DFT results

| Crystal | Space group | System | Theory | Remark | Result | measured |
|---|---|---|---|---|---|---|
| PrKS2 | R-3m, rhombohedral | - | r2SCAN+SOC | - | net spin moment 0.5 μB per atom | - |
| pyrochlore Sn2Nd2O7 | - | - | r²SCAN | - | pressure coefficient of the highest-frequency mode 5.6 cm-1/GPa; Grueneisen coefficient of the highest-lying vibrational mode 1.43; minimum mode Grüneisen parameter γ_min (ω ≥ 50 cm-1) 0.7; K0 181 GPa | bulk modulus 199.2 GPa (powder, ultrasonic resonance) |
| ScInN2 | R-3m | -0.75% biaxial strain in the (0001) plane | HSE06 | - | calculated Eg^dir 2.683 eV | - |
| CsBr3 | R-3m | - | r2SCAN0 | - | volume per atom 59 Å^3/atom | - |
| Au4Ga | Cmmm | - | r²SCAN | - | bulk modulus B 122 GPa | - |
| RbPaSnS4 | Imma | - | r2SCAN+rVV10 | - | formation enthalpy -1.3 eV atom⁻¹ | - |
| Ga3In2As2Sb3 | R3m, rhombohedral | +0.8% (0001) biaxial strain | GAM | - | volume per atom 32 Å^3/atom | - |
| CuCo5Pt2 | Cmmm, orthorhombic | - | MS-B86bl | - | net spin moment 1.2 μB per atom | - |
| ZnRh3Ti2 | P-3m1, trigonal | - | r²SCAN | - | main component Vzz of the EFG tensor at Zn 0.30 ×10²¹ V/m²; ηQ(Zn) 0.00; modulus of the zinc nuclear quadrupole coupling e²Qq/h 0.872 MHz; highest-frequency Zn NQR line 0.262 MHz | - |
| Fe3NiN | Pm-3m | - | r²SCAN | - | main component Vzz of the EFG tensor at Fe -5.76 ×10²¹ V/m²; ηQ(Fe) 0.00; main component Vzz of the EFG tensor at Ni 0.00 ×10²¹ V/m²; main component Vzz of the EFG tensor at N 0.00 ×10²¹ V/m² | - |
| film of Ba3V2O8(01-15) on ZnAl2Se4(100) | - | - | r2SCAN+rVV10 | - | work per unit area to separate the interface into two free surfaces 0.48 J m-2; minimum distance across the interface d_min 1.77 angstrom; interfacial dipole energy -0.78 eV | - |
| V2Ta4Si3C3 | C2/c, monoclinic | - | r²SCAN | - | volume per atom 13 Å^3/atom | - |
| Mo(110)/NaCl(001) (rock salt type) interface | - | - | r2SCAN+rVV10 | this method failed a lab check: a work of adhesion's change between two substrates | reversible work per unit area to separate the interface into two free surfaces 0.450 J m-2; W_adh (upper limit 2 × metal surface energy) 0.453 J m-2; contact angle 150 degrees | - |
| BiCa8As5 | I-4, tetragonal | - | r2SCAN+rVV10 | - | main component Vzz of the EFG tensor at Bi 13.8 ×10²¹ V/m²; ηQ(Bi) 0.00; modulus of the bismuth nuclear quadrupole coupling e²Qq/h 141 MHz; highest-frequency Bi NQR line 23.5 MHz | - |
| FeRuSi2 | Fm-3m | - | r²SCAN | - | net spin moment 0.0 μB per atom | - |
| MgSnN2 | Pna21 | - | r²SCAN | - | electron Fröhlich coupling constant 0.428; electron polaron binding energy 35 meV; polaron effective mass m*p (electron) 0.20 m₀; Fröhlich α (holes) 1.14; hole polaron binding energy 95 meV | - |
| Cs2P2S6 | Immm, orthorhombic | temperature: 900, bands: hse06, doping: 19 | r2SCAN's bands fitted to HSE06's (with spin-orbit coupling) | - | signed HSE06+SOC energy gap of the underlying bands (negative = overlap) 2.91 eV | - |
| In2Ge2O7 | P21/c, monoclinic | - | HSE06 | - | calculated minimum direct energy gap 3.79 eV | In2Ge2O7 (C2/m): band gap 4.43 eV |
| Sr2Sc2B4O11 | P-1, triclinic | europium atom occupying a strontium lattice site | r2SCAN with HSE06 band edges | - | trap level Et − Ev (1+/0) 2.89 eV; donor ionization energy (1+/0) 3.57 eV | - |
| MgPb2SeTe2 | I4/mmm, tetragonal | - | HSE06 | - | electron band mass 0.20 m₀ | - |
| marcasite-type NiAs2 | - | - | r²SCAN | - | a-axis resistivity at 300 K 16 micro-ohm cm; electrical resistivity along the b axis at 300 K 18 micro-ohm cm; c-axis resistivity at 300 K 14 micro-ohm cm | - |
| HfZn2Ga2 | Cmcm | - | r²SCAN | - | elastic constant C44 79.1 GPa; elastic constant C55 97.9 GPa; elastic constant C66 76.4 GPa | - |
| K2HgO2(110)/YSF(0001) interface | - | - | r2SCAN+rVV10 with HSE06 band edges | - | valence band offset Ev(K2HgO2) − Ev(YSF) 0.30 eV; conduction band offset Ec(K2HgO2) − Ec(YSF) 0.05 eV | - |
| AgSrF4 | C2/m, monoclinic | - | r²SCAN | - | rms displacement u_rms of Ag along [100] at T = 298 K 0.123 angstrom; rms displacement u_rms of Ag along [010] at T = 298 K 0.112 angstrom; Ag c-axis RMS displacement at 298 K 0.104 angstrom; rms displacement u_rms of Sr along [100] at T = 298 K 0.092 angstrom; rms displacement u_rms of Sr along [010] at T = 298 K 0.091 angstrom; Sr c-axis RMS displacement at 298 K 0.099 angstrom | - |
| Ba2SiS4 | Pnma, orthorhombic | - | r2SCAN+rVV10 | - | G 19 GPa; Young's modulus 49 GPa | - |
| Co4TmB4 | P42/nmc, tetragonal | - | r²SCAN | - | formation enthalpy -0.5 eV atom⁻¹ | - |
| 1L-W0.25Mo0.75Se2/1L-PtTeSe | - | - | r2SCAN+rVV10 with HSE06 band edges | this method failed a lab check: barrier for holes | valence band offset Ev(PtTeSe) − Ev(Mo0.75W0.25Se2) -0.0801 eV | - |
| SnBeAg2Se4 | I-4, tetragonal | - | r2SCAN+rVV10 | - | effective mass of conduction electrons within the a–b plane 0.14 m₀; me* along c 0.13 m₀ | - |
| Al3Ru3NbTi | Pmm2, orthorhombic | - | vdW-DF3-opt2 | - | volume per atom 15 Å^3/atom | - |
| YBaGe4N7 | P63mc, hexagonal | - | r²SCAN | - | ε_inf 5.52; phonon contribution to the static permittivity 9.87; index of refraction 2.35; linear birefringence 0.009; sub-gap reflectivity R 0.162; electronic contribution to the polarizability 25.2 Å³ per formula unit | - |
| Rh3Ca2Li | R-3m, rhombohedral | - | r²SCAN | - | wavelength of the reflectance dip 620 nm; reflectance R(λ_dip) 58 % | - |
| GaCuBa2S4 | P21/m, monoclinic | 300 K | r²SCAN | - | upper cut-off frequency enclosing 50% of the integrated spectral thermal conductivity κ(ω) 38 cm^-1; upper cut-off frequency enclosing 90% of the integrated spectral thermal conductivity κ(ω) 139 cm^-1 | - |